First-principles data

| formula | space group | system | lab value | functional | remark | result |
|---|---|---|---|---|---|---|
| Ba2Ca3Zn2 | Cmmm | - | - | r²SCAN | - | avg. Bader vol. (Ba) 42.4 Å³; avg. Bader vol. (Ca) 27.6 Å³; avg. Bader vol. (Zn) 46.3 Å³ |
| CsRbSn2Cl6 | C2/c | - | - | r²SCAN+rVV10 | - | formation enthalpy -1.6 eV atom⁻¹ |
| LiBaAlBi2 | I-4m2, no. 119 | - | - | r²SCAN+rVV10 | - | E_hull 0.0 meV atom⁻¹; atomisation energy per atom 3.22 eV atom⁻¹; ρ 6.65 g/cm^3; E_form (SOC) -0.657 eV atom⁻¹ |
| NbSe2(0001) (P6_3/mmc) on a Si3N4(10-10) (P6_3/m) substrate | - | - | - | r²SCAN+rVV10 | this method failed a lab check: work of separation | work of separation W_sep 0.81 J/m2 |
| ZnRhTe | F-43m, no. 216 | -2.4% isotropic strain within the (110) plane | - | vdW-DF2 | - | cell volume per atom 22 A^3/atom |
| Y4InSe3 | I4/mmm | - | - | r²SCAN | - | unit-cell parameter a 5.891 Å; cell parameter along the c axis 11.79 Å; ρ 5.742 g/cm^3; average nearest-neighbor distance 2.935 Å; separation of the closest pair of atoms 2.917 Å |
| (210) ordered GaSb0.75As0.25 surface | P-43m, no. 215 | top layer Ga, then 2 Sb, from the bulk band edges | - | r²SCAN+rVV10 | - | VBM depth below vacuum 4.5 eV |
| (010) Sc2WBiO8 surface | Cmmm, no. 65 | film 6.9 angstroms in thickness | - | r²SCAN | - | surface energy γ 0.6 J/m2 |
| BaTiN2 | P4/nmm, no. 129 | - | - | PET-OMAD-S (machine-learned potential) | without LO-TO splitting | ω_max(Γ) 764 cm⁻¹ |
| CaHgSiO4·H2O | Cc, no. 9 | - | - | r²SCAN | - | NN H–O separation 0.99 Å; NN Si–O separation 1.61 Å; NN Hg–O separation 2.05 Å; NN Ca–O separation 2.31 Å |
| (10-11) Ag6SbF12 surface | R-3, no. 148 | top layer AgF, then Ag and, on the other side, top layer F, then F | - | r²SCAN | - | average surface formation energy 0.27 J/m2; mean direction-averaged surface stress (tensile positive) 0.1 N/m |
| Ni6O7 | P-1, no. 2 | at a temperature of 300 K | - | r²SCAN+U | - | frequency at which the normalised accumulated lattice thermal conductivity reaches 50% 83 cm⁻¹; frequency at which the normalised accumulated lattice thermal conductivity reaches 90% 158 cm⁻¹ |
| Tl2MoI2Cl4 | C2/m | - | - | r²SCAN+U+rVV10 | - | mh at 2° to [001] 0.37 m₀; b-axis hole effective mass 4.7 m₀; effective hole mass along a direction tilted 2° from the normal to the b–c plane 12 m₀ |
| ordered Sr0.5Ca0.5Y | P4mm, no. 99 | - | - | r²SCAN | - | Js 0.040 T; degree of spin polarisation at the Fermi energy -23 % |
| PdAu2Sn6 | - | film, in (100) orientation,, film thickness ~10 Å, plane indexed on the ordered lattice | - | PBEsol | - | work function φ 4.4 eV |
| LaYTa2O8 | C2, no. 5 | - | - | PBE0-1/3 | - | lowest optical-branch frequency at the BZ center (negative for an imaginary mode) 111.7 cm⁻¹ |
| SrLaAsSe | R3m, no. 160 | V_As, at the defect's most favorable μ limit | - | r²SCAN+rVV10 with HSE06 band edges | further charges may be stable | charge-state +3 formation energy (EF at the VB maximum) -1.98 eV; charge-state +2 formation energy (EF at the VB maximum) -1.72 eV; charge-state +1 formation energy (EF at the VB maximum) -0.50 eV; charge-state 0 formation energy (EF at the VB maximum) 0.85 eV |
| 1T-ZrS2 | - | - | bulk modulus 32.7 GPa (powder, synchrotron XRD without pressure medium) | r²SCAN+rVV10 | - | dE_g/dP -140 meV/GPa; theoretical dE_g/d ln V 4.11 eV; theoretical volume deformation potential of the minimum direct band gap 3.52 eV; bulk modulus −V(∂P/∂V) 29.4 GPa |
| NaYS2 | R-3m, no. 166 | at a temperature of 300 K | - | r²SCAN | - | lattice contribution to the thermal conductivity parallel to a 5.9 W/(m·K); b-axis lattice thermal conductivity 5.9 W/(m·K); κph ∥ c 2.4 W/(m·K) |
| C | R-3m | - | - | r²SCAN+rVV10 | - | energy of exfoliation 15.7 meV/Å^2; E_exf 19 meV atom⁻¹; ionization potential of the 2D sheet 5.35 eV; electron affinity (EA) of a single layer 4.39 eV |
| Ti4GeC2P | P-6m2 | - | - | r²SCAN-L | - | formation enthalpy -1.0 eV atom⁻¹ |
| tellurite (TeO2) | - | - | - | r²SCAN+rVV10 | - | b-axis hole effective mass 0.80 m₀; mh* along a 1.0 m₀; effective mass of holes in the c direction 2.1 m₀ |
| Tl4HgPu3O12 | Im-3m, no. 229 | - | - | r²SCAN | - | formation enthalpy -1.9 eV atom⁻¹ |
| Sc6Ni5Rh | Cmmm, no. 65 | - | - | r²SCAN | - | wavelength at the reflectance minimum 520 nm; reflectivity at the dip 30 % |
| Li3Pa3VSe8 | R-3m, no. 166 | - | - | r²SCAN | - | unscreened plasma frequency 1.03 eV; √⟨v_F²⟩ 1.43 ×10⁵ m/s; ρλ 71.1 ×10⁻¹⁶ Ω m²; min. plasma freq. 0.77 eV; largest principal plasma frequency 1.14 eV; resistivity scaling figure of merit ρλ for the best axis 59.0 ×10⁻¹⁶ Ω m² |
| MgZr3Pt2 | P4/mmm, no. 123 | - | - | PBEsol | - | DOS within ~0.2 eV of EF 0.966 states/eV per atom; Voigt–Reuss–Hill shear modulus 28.09 GPa; E_VRH 78.51 GPa; elastic constant C11 163.1 GPa; elastic constant C12 144.1 GPa; elastic constant C13 104.2 GPa |
| beta-FeB | - | - | - | PBEsol | - | elastic constant C33 556 GPa; elastic constant C44 218 GPa; elastic constant C66 216 GPa |
| TiNBr on PtSe2 | - | - | - | r²SCAN+rVV10 with HSE06 band edges | - | conduction-band offset (top layer minus the bottom layer) -1.24 eV |
| C13H17BO3 | P-1, no. 2 | - | - | r²SCAN+rVV10 | - | B/G 2.39; longitudinal wave velocity 3.24 km s⁻¹; transverse acoustic velocity 1.68 km s⁻¹; mean sound velocity vm 1.88 km s⁻¹; ΘD 269 K; minimum lattice thermal conductivity 0.85 W/(m·K) |
| Mg3Rh2Ag | P4/mmm, no. 123 | - | - | r²SCAN | - | Rh 4d orbital occupancy per atom 8.9; barycentre of the filled part of the Rh 4d band referenced to the Fermi energy -1.90 eV; Ag 4d orbital occupancy per atom 9.9; barycentre of the filled part of the Ag 4d band referenced to the Fermi energy -5.43 eV |
| C9H6F3NOS | P2_1, no. 4 | - | - | r²SCAN+rVV10 | - | E_hull 281 meV atom⁻¹; atomisation energy per atom 5.04 eV atom⁻¹; ρ 1.70 g/cm^3 |
| ZnTiF6·6H2O | R-3, no. 148 | - | - | r²SCAN+rVV10 | - | principal EFG component Vzz at the Zn site -0.168 ×10²¹ V/m²; η of the EFG at Zn 0.00; modulus of the zinc nuclear quadrupole coupling e²Qq/h 0.496 MHz; frequency of the uppermost Zn NQR line 0.149 MHz; principal EFG component Vzz at the Ti site 0.195 ×10²¹ V/m²; η of the EFG at Ti 0.00 |